Simulation summary

orthorhombic Ga$_2$Te$_3$ (130) (space group Imm2, no. 44) / DFT (r2SCAN) / surface ionization energy: 5.6 eV
tetragonal GeSiTi$_2$V$_2$ (space group P4mm, no. 99), Nb replacing vanadium, 1/8 substitution / SG4 / density of states within about 0.4 eV of the Fermi level: 0.600 states/eV per atom
γ-O$_7$Si$_2$Y$_2$ / r²SCAN shifted to the HSE06 gap / onset of direct absorption at 1 per μm: 7.45 eV / calculated onset above band gap: 0.72 eV / onset of direct absorption at 10 per μm: 7.80 eV / direct absorption at 589 nm: 0.00 per μm / efficiency of an ideal solar cell 0.5 μm thick by direct absorption: 0.0 %
orthorhombic Ca$_3$Ge$_4$Rh$_4$ (space group Immm, no. 71) / DFT (r2SCAN) / volume: 19 Å³/atom
NiCr3O6 (space group R3) / hybrid DFT (HSE06) / largest atomic moment: 2.42 μB / magnetisation: 0.00 T / lead of parallel spins over the best other order: -26 meV per magnetic atom
hexagonal Al$_3$In$_2$PdY$_3$ (10-10) (space group P-62m, no. 189), 6.2-Å-thick slab / DFT-PBEsol / work function: 3.5 eV
monoclinic Ag$_2$Al$_2$Se$_3$Te (space group C2, no. 5), Se antisite on the Al site / r²SCAN+rVV10 with HSE06 band edges (remark: further charges may be stable) / emission width at 300 K (electron capture at charge 0): 0.30 eV
monoclinic AgO$_3$Te (space group P2$_1$/m, no. 11), vacancy on the Te sublattice, Wyckoff 2e, x = 0.52, y = 0.25, z = 0.68, equilibrated with the competing phases the compound would decompose into / r²SCAN with HSE06 band edges / formation energy with Fermi level at valence band top (charge -3): 7.63 eV / formation energy with Fermi level at valence band top (charge -4): 10.26 eV
hexagonal AsK$_2$SbZn$_2$ (space group P-6m2, no. 187) / r²SCAN+rVV10 / states at Fermi level with spin-orbit coupling: 0.003 per eV per atom
BaRh2GeP (space group I4mm), (101) surface, ending in Ge over Rh / DFT (r2SCAN) / work function: 4.2 eV
Ba5PdAu4 (space group P4/mmm) / DFT (r2SCAN) / volume: 31 Å³/atom
pyrite-type GeN$_2$, S replacing N, Δμ from equilibrium with the host's decomposition products / r²SCAN with HSE06 band edges (remark: further charges may be stable) / formation energy with Fermi level in mid gap: 4.01 eV
orthorhombic GeSe$_2$Sr (space group Pmc2$_1$, no. 26), n-type carriers / r²SCAN with spin–orbit coupling (remark: The undoped crystal's own electrons and holes change the coefficient by 10 μV/K or more up to 10¹⁸ per cm³ at 900 K, and the second set's often at heavier doping and lower temperature too. Those values hang on the gap, and on giving electrons and holes the same relaxation time. r2SCAN usually makes a gap too narrow. HSE06 gives these bands a gap of 1.07 eV) / highest power factor over relaxation time (with a coefficient of at least 100 microvolt per K, 300 K): 3.1 ×10¹⁰ W/(m K² s) / highest power factor over relaxation time (with a coefficient of at least 100 microvolt per K, 600 K): 8.6 ×10¹⁰ W/(m K² s) / highest power factor over relaxation time (with a coefficient of at least 100 microvolt per K, 900 K): 20 ×10¹⁰ W/(m K² s)
trigonal MnO$_6$SbSr (space group P312, no. 149), T = 600 K / r²SCAN+U / lattice thermal conductivity: 1.6 W/(m K) / isotopically pure lattice thermal conductivity: 1.6 W/(m K) / lattice thermal conductivity in 100 nm grains: 1.4 W/(m K) / lattice thermal diffusivity: 0.56 mm²/s / isochoric heat capacity: 2.81 MJ/(m³ K) / heat capacity weighted anharmonic linewidth percent of frequency: 5.2
orthorhombic MgRuSe$_4$ (space group Pna2$_1$, no. 33) / DFT (r2SCAN) / volume: 20 Å³/atom
B1 CrN / r²SCANh / spin moment of Cr: 2.41 μB; vs lab value: ordered moment = 2.4 μB (for Cr, in the orthorhombic phase below the Néel point, by neutron diffraction)
ErMg2 (space group P63/mmc), (10-11) surface, ending in half a plane of Mg over 2 Mg / DFT (r2SCAN) / surface energy: 1.0 J/m2
triclinic BO$_3$S$_3$Sm$_3$ (space group P-1, no. 2), T = 600 K / DFT (r2SCAN) / median free path (heat carriers): 22 nm / median speed (heat carriers): 2.7 km/s / median lifetime (heat carriers): 6.9 ps
orthorhombic AsGaSe$_5$Sr$_2$ (space group Cmc2$_1$, no. 36) / hybrid DFT (HSE06) / calculated least direct gap: 2.17 eV / calculated band gap with spin-orbit coupling: 1.66 eV
cubic Y2O3 (space group Ia-3), Ca on Y's site next to Ge on Y's site / PBE0 (remark: some electrons of Ca_Y–Ge_Y(-3) may be the host's own; some electrons of Ca_Y–Ge_Y(-4) may be the host's own) / transition level above valence band (-3/-4): 5.94 eV
orthorhombic Ag$_3$Mg$_2$Zn (space group Cmmm, no. 65) / DFT (r2SCAN) / formation energy: -0.2 eV/atom
orthorhombic AlC$_2$V$_4$ (space group Cmcm, no. 63) / DFT (r2SCAN) (remark: metallic, and in good metals electrons carry most of the heat) / bulk over shear modulus: 1.76 / longitudinal sound speed: 8.35 km/s / transverse sound speed: 4.75 km/s / mean sound speed: 5.28 km/s / Debye temperature: 701 K / minimum lattice thermal conductivity: 2.0 W/(m K)
orthorhombic SbTi$_5$ (space group Cmmm, no. 65) / DFT (r2SCAN) / net magnetic moment: 0.0 μB/atom
TiSi$_2$ (010) [Cmcm]/Fe$_2$O$_3$ (10-11) junction / r²SCAN+rVV10 / shortest distance across: 1.91 Å / interface dipole: -0.802 eV